## Sc2AlN3 [Immm]
r2SCAN results
computed Eg (direct): 2.039 eV

## C6H4AgN5 [P-1], (021) surface, ending in H over AgCNH2
r²SCAN+rVV10 results
surface energy γ: 0.18 J/m^2

## TiMo3S5Te3 [P3m1]
rVV10 results
lowest optical phonon frequency at Γ (imaginary shown as negative): 15.91 1/cm

## N1 Sc1 Zr1 [P3m1]
r2SCAN results
dNN(Sc–N): 2.22 angstrom
dNN(Zr–N): 2.27 angstrom

## Fm-3m Pt(111) on Im-3m V(111)
r²SCAN+rVV10 results
interfacial work of separation: 5.79 J/m^2
minimum interfacial distance: 2.46 angstrom
V_CPD: 1.97 eV

## Ga1 O5 Sb1 Sr1 [C2/c], holes
HSE06 + SOC results
Seebeck coefficient (1e+18 cm⁻³ doping, 600 K): 771 μV/K
Seebeck coefficient (1e+19 cm⁻³ doping, 600 K): 572 μV/K
Seebeck coefficient (1e+20 cm⁻³ doping, 600 K): 374 μV/K
Seebeck coefficient (1e+21 cm⁻³ doping, 600 K): 174 μV/K

## Cl2 Hg1 O2 Pb2 [C2/m]
r²SCAN + SOC results
valence-band spin splitting: 0.00 meV
valence-band linear Rashba/Dresselhaus spin-splitting coefficient: 0.00 eV Å
energy separation of the spin-split conduction bands: 0.00 meV
SOC-induced spin-splitting parameter α (conduction band): 0.00 eV Å

## I1 K2 Na2 O6 [C2/m]
r2SCAN results
computed electronic band gap: 0.14 eV

## Ga1 Zr2 [I4/mcm], (103)-oriented surface
r2SCAN results
E_vac − EF: 3.63 eV

## Na5 O5 Ta1 [C2/c]
r2SCAN results
phononic thermal conductivity κph parallel to the crystallographic a axis at 300 K from the BTE at the r2SCAN level: 3.45 W/(m K)
phonon thermal conductivity along b at 300 K from r²SCAN Boltzmann transport calculations: 2.64 W/(m K)
lattice contribution to the c-axis thermal conductivity at 300 K from Boltzmann transport theory at the r2SCAN level: 2.93 W/(m K)
phonon mean-free-path at a normalised accumulated thermal conductivity of 0.5 at 300 K (Peierls–Boltzmann equation, r²SCAN): 20.4 nm
isotope-pure κph at T = 300 K, averaged over directions (BTE, r2SCAN): 3.07 W/(m K)
four-phonon scattering fraction for heat-carrying modes at 300 K from the Boltzmann transport equation with r2SCAN: 7.3 %

## Ga2 Pt9 Ta1 [P4/mmm]
r2SCAN results
EFG asymmetry parameter η at the Ta site: 0.00
gallium electric field gradient (Vzz): 0.55 ×10²¹ V/m²
EFG asymmetry parameter η at the Ga site: 0.00

## Ag2 Si1 Te4 Zn1 [I-4], vacancy on the Te sublattice (VTe)
r²SCAN+rVV10 with HSE06 band edges results
remark: further charges may be stable
number of unpaired electrons per defect of charge +2: 0.00
number of unpaired electrons per defect of charge 0: 0.00
number of unpaired electrons per defect of charge -1: 1
number of unpaired electrons per defect of charge -2: 0.00

## W2O2(PO4)(P2O7) [P-1]
r²SCAN+U results
elastic stiffness constant C11: 229 GPa
elastic stiffness constant C12: 24.0 GPa
elastic stiffness constant C13: 17.5 GPa
elastic stiffness constant C22: 64.0 GPa
elastic stiffness constant C23: 19.3 GPa
elastic stiffness constant C33: 33.4 GPa

## Ga1 P1 Si1 Sr2 [P21/m], substitutional Li impurity at the Sr site (LiSr), 2e (0.18, 0.25, 0.4), under optimal growth conditions for forming this defect
r²SCAN+rVV10 with HSE06 band edges results
formation energy with the Fermi level at midgap: 1.74 eV

## F5 Ge1 Li1 [C2/c]
r2SCAN results
density: 3.39 g cm⁻³

## Mg2ZnAs2 [Ibam]
r2SCAN results
electron effective mass along the c axis: 0.21 mₑ
me*[100]: 0.26 mₑ
electron m* (∥ b): 0.41 mₑ

## Ca1 Pd2 Zr1 [P4/mmm]
r2SCAN results
formation energy per atom: -0.69 eV/atom

## orthorhombic terbium chromite, at T = 300 K
r²SCAN+U results
lattice thermal conductivity (κl) along [100]: 9.9 W/(m K)
κL along b: 9.7 W/(m K)
κL,c: 9.6 W/(m K)

## Sn1 Te3 Tl4 [I4/mcm]
r²SCAN+rVV10 shifted to the HSE06 gap results
refractive index at 589 nm (E ⊥ c): 5.86
real part of the refractive index for E ∥ c at 589 nm: 5.40

## Mn3 Ni2 [P4/mmm]
r2SCAN results
reflectivity for light of wavelength 450 nm: 39 %
reflectivity for light of wavelength 550 nm: 46 %
reflectivity for light of wavelength 633 nm: 52 %
reflectivity for light of wavelength 650 nm: 53 %

## CuAuTeSe3 [P21/m], electrons
HSE06 + SOC results
Seebeck coefficient (1e+18 cm⁻³ doping, 600 K): -238 μV/K
Seebeck coefficient (1e+19 cm⁻³ doping, 600 K): -285 μV/K
Seebeck coefficient (1e+20 cm⁻³ doping, 600 K): -121 μV/K

## Au1 Mn4 Ti5 [P4/mmm], neutral vacancy on the Au sublattice (VAu), Au-rich
r2SCAN results
formation enthalpy: 1.64 eV

## PdPS (palladium phosphide sulfide) [Pbcn]
r²SCAN+rVV10 results
formation energy per atom: -0.51 eV/atom

## zinc-blende beryllium sulfide, vacancy on the S sublattice (VS), under the most favorable growth conditions for the defect
r²SCAN with HSE06 band edges results
E_form at the VBM (q = +2): -1.48 eV
E_form at the VBM (q = +1): 0.63 eV
E_form at the VBM (q = 0): 2.95 eV
E_form at the VBM (q = -1): 7.40 eV
E_form at the VBM (q = -2): 12.04 eV

## Al1 In1 S6 Zn3 [R3]
r²SCAN+D4 results
mean high-frequency relative permittivity: 5.213
isotropically averaged refractive index n(λ → ∞): 2.283
birefringence (ne − no): 0.023

## kosmochlor (NaCrSi2O6)
optB88-vdW results
bulk modulus K: 123 GPa
measured: bulk modulus 134 GPa (with a fitted pressure derivative of 2.0, by high-pressure x-ray diffraction, on a single crystal)

## Hf2AlC MAX phase [P63/mmc]
LDA results
density: 10.34 g cm⁻³
formation energy with respect to competing phases: 10 meV atom⁻¹
density of states at the Fermi level: 0.27 per eV per atom
measured: density 9.94 g/cm³ (theoretical density from lattice parameters)

## SrNiSnGe2 [I4mm]
PBEsol results
formation energy per atom: -0.48 eV/atom

## Bi1 Mo1 N3 [Ama2], -1% strain applied along the [100] axis
HSE06 results
longest N bond length in the first coordination shell: 2.094 angstrom
mean transverse normal strain: 0.442 %

## Ag3 Ca2 Sn2 [C2/m]
r2SCAN results
remark: metallic, and in good metals electrons carry most of the heat
ratio of bulk to shear moduli (K/G): 2.20
longitudinal wave velocity: 3.78 km s⁻¹
transverse sound velocity: 2.01 km s⁻¹
average elastic wave velocity vm: 2.25 km s⁻¹
Debye temperature θD: 232 K
minimum lattice thermal conductivity: 0.52 W/(m K)

## C13H13NO4 [P-1]
r²SCAN+rVV10 results
E_hull: 172 meV atom⁻¹
cohesive energy of the solid: 5.05 eV/atom
density: 1.51 g cm⁻³

## Nb14 Ta1 Ti1 [Cmmm]
r2SCAN results
hyperbolic bandwidth: 0.00 eV
average interband dielectric loss factor ε″ over the 800–2500 nm band: 25